We ran MS0 on ScAlN2 in P3m1 (-0.8% biaxial strain in the (0001) plane) and found that its volume is 12.4 A^3/atom. We ran PET-MAD-S 1.6+D3(BJ) (machine-learned potential) on monoclinic InAlS3 in #12 and found that its volume is 23.0 A^3/atom. We ran SevenNet-0+D3(BJ) (machine-learned potential) on triclinic AgInCl3Br in #1 and found that its volume is 29.2 A^3/atom. When monoclinic Ba2LaAgHf4O12 in #6 is calculated with r2SCAN meta-GGA, the volume is 14.0 A^3/atom. When rhombohedral CrBiTe2 in #166 is calculated with DFT (PBEsol), the volume is 28.2 A^3/atom. When orthorhombic La11Co4Ga9 in #65 is calculated with r2SCAN meta-GGA, the volume is 24.1 A^3/atom. When LuAlCl6 in C2 is calculated with HSE06+D3, the volume is 26.6 A^3/atom. When cubic MnPdAuIn in #216 is calculated with r2SCAN meta-GGA, the volume is 17.1 A^3/atom. We ran PET-MAD-S 1.6 (machine-learned potential) on tetragonal BaCaTe4 in #125 and found that its volume is 35.3 A^3/atom. When tetragonal W3Mo in #139 is calculated with r2SCAN meta-GGA, the volume is 15.8 A^3/atom. We ran r2SCAN+D3(BJ) on rhombohedral SiNH6F in #160 (under 2 GPa) and found that its volume is 8.7 A^3/atom. When tetragonal silver(II) fluoride (AgF2) in #92 is calculated with PBE0, the volume is 14.9 A^3/atom. When AgF2 (Pbca) is measured, the volume is 13.59 Å³/atom (diffraction).